DFT results

When trigonal Mg2ZnAs2 (space group P3m1, trigonal) is calculated with DFT (r2SCAN), the hole effective mass in the ab plane is 1.3 m_0 and the c-axis hole mass mh,c is 0.19 m_0. We ran r2SCAN+U on trigonal RbNaNpCl6 (space group P-31c, trigonal) and found that its local magnetic moment on Np is 2.88 Bohr magnetons. When rhombohedral Ge3AsO4F3 (space group R3, rhombohedral) (at 4 GPa) is calculated with hybrid DFT (HSE06), the computed smallest valence-to-conduction band gap at the same k-point is 4.862 eV. Experiment gives GaN (P63mc) a volume of 11.52 Å³/atom (diffraction). When rock-salt GaN (space group Fm-3m) is calculated with DFT (r2SCAN), the cell volume per atom is 9.4 A^3/atom. We ran r2SCAN+rVV10 on monoclinic YIn4Cl7 (space group C2/m, monoclinic) and found that its number of 4d electrons per yttrium atom in filled states is 1.6, its number of 5s electrons per indium atom in filled states is 1.8, its barycentre of the filled part of the In 5s band referenced to the valence band edge Ev is -2.66 eV, its number of 5p electrons per indium atom in filled states is 0.8, its number of 3p electrons per chlorine atom in filled states is 5.4 and its barycentre of the filled part of the Cl 3p band referenced to the valence band edge Ev is -3.33 eV. When Ir-193 Mossbauer data on tetragonal BaIrPdIn2 (space group P4/nmm, tetragonal) is calculated with DFT (r2SCAN), the Ir Mössbauer shift δ (w.r.t. Ir metal) is 0.36 mm/s. When tetragonal Sc3FeCo2 (space group P4/mmm, tetragonal) is calculated with DFT (r2SCAN), the ratio of absorption cross-section to particle volume for a small sphere suspended in water at wavelengths of 400 to 700 nm is 14 μm²/μm³ and the ratio of absorption cross-section to particle volume for a small sphere suspended in water at wavelengths of 700 to 1350 nm is 7.7 μm²/μm³. We ran r2SCAN+U on triclinic CaCoP2O7 (space group P-1, triclinic) (at 300 K) and found that its frequency at which the normalised accumulated lattice thermal conductivity reaches 50% is 75 cm^-1 and its frequency at which the normalised accumulated lattice thermal conductivity reaches 90% is 292 cm^-1.